When TiFeSn (F-43m, Z = 4, diffraction) is measured, the volume of the conventional unit cell is 253.6 Å³, or 21.14 Å³ per atom. When FeS2 (pyrite, Pa-3, Z = 4) is measured, the volume of the conventional unit cell is 159.1 Å³, or 13.26 Å³ per atom.